Ge3 K1 Ni5 (P4/mmm) by r2SCAN => volume 14.8 Å³/atom
Y2ScAl6 (P6/mmm) by TM => volume 19.7 Å³/atom
Ru3 Ti2 Y1 (P4/mmm) by r2SCAN => volume 16.1 Å³/atom
cadmium indium sulfide (Fd$\bar{3}$m) by r2SCAN+D3 => volume 22.9 Å³/atom; vs experiment: volume = 22.48 Å³/atom (diffraction)
C$_{10}$H$_{10}$FeN$_{4}$O$_{10}$ (P$\bar{1}$), at 3 GPa by LDA+U => volume 7.9 Å³/atom; vs experiment: C10H10FeN4O10 (P-1) at ambient pressure: volume = 10.39 Å³/atom (298 K, diffraction)
hexagonal gallium phosphide by PBEsol => volume 20.1 Å³/atom; vs experiment: GaP (F-43m): volume = 20.24 Å³/atom (diffraction)
Bi5 In1 Nb3 (P6/mmm) by r2SCAN+rVV10 => volume 28.7 Å³/atom
Ge2 Pb1 Sn1 (P3m1) by HISS => volume 29.4 Å³/atom
Cs3ZnF6 (P-1) by vdW-DF3-opt1 => volume 19.9 Å³/atom
Ag1 Al3 Ga4 La2 (P$\bar{4}$m2) by r2SCAN => volume 20.6 Å³/atom
Hf2 Mo1 N4 Zr1 (Pmmm) by HSE06 => volume 11.3 Å³/atom
C13H7Cl2FO2 (P21) by r2SCAN+rVV10 => volume 11.2 Å³/atom
K3LiGe4 (Pnma) by HSE06 => volume 31.4 Å³/atom
ordered Na$_{0.5}$Li$_{0.5}$SnI$_{3}$ (R3) by r2SCAN+rVV10 => volume 37.4 Å³/atom
Pt2 Sn4 Sr3 (C2/m) by r2SCAN => volume 27.0 Å³/atom
Gd$_{0.75}$Y$_{0.25}$VO$_{4}$ (I4$_{1}$/amd), random solid solution by r2SCAN => volume 13.6 Å³/atom
ordered Sn$_{0.5}$Ge$_{0.5}$S$_{0.5}$Se$_{0.5}$ (R3m), +1.5% biaxial strain in the (0001) plane by r2SCAN => volume 24.7 Å³/atom
Cs12 O3 Te2 (R$\bar{3}$m) by r2SCAN+rVV10 => volume 50.3 Å³/atom
Ge1 Lu2 Mg1 O6 (R3), +1.2% biaxial strain in the (0001) plane by SevenNet-0 (machine-learned potential) => volume 11.7 Å³/atom
LaBiO3 (C2/m) by r2SCAN => volume 18.7 Å³/atom
La4 Ru1 Zn3 (I4/mmm) by r2SCAN => volume 25.3 Å³/atom
Ag3 Fr4 Na1 S4 (C2/m) by PET-MAD-S 1.6 (machine-learned potential) => volume 36.3 Å³/atom
Ag1 Cu2 Hf3 (P4/mmm) by r2SCAN => volume 17.6 Å³/atom
Ba1 Ga1 Ni2 (R$\bar{3}$m) by r2SCAN => volume 20.8 Å³/atom
Bi2In4O9 (Pbam) by r2SCAN => volume 15.5 Å³/atom
Mg2PdAl (P4/mmm), -2.4% uniaxial strain along [100] by mBEEF => volume 16.6 Å³/atom
Cu7 Ti1 (Fm$\bar{3}$m) by optB86b-vdW => volume 12.4 Å³/atom
Cu1 O14 S2 Te2 Yb2 (P$\bar{1}$) by r2SCAN+U => volume 14.1 Å³/atom; vs experiment: volume = 13.93 Å³/atom (100 K, diffraction)
Cs2Rb2BeP2 (R-3m) by r2SCAN+D4 => volume 38.3 Å³/atom
ordered Hf$_{0.25}$Zr$_{0.25}$Ti$_{0.5}$N (R3m), at 6 GPa by r2SCAN => volume 10.5 Å³/atom
Co1 Ta5 (Cmmm) by EAM (force field) => volume 16.9 Å³/atom
ordered GaP$_{0.2}$As$_{0.8}$ (Imm2), +3% biaxial strain in the (001) plane by r2SCAN => volume 22.9 Å³/atom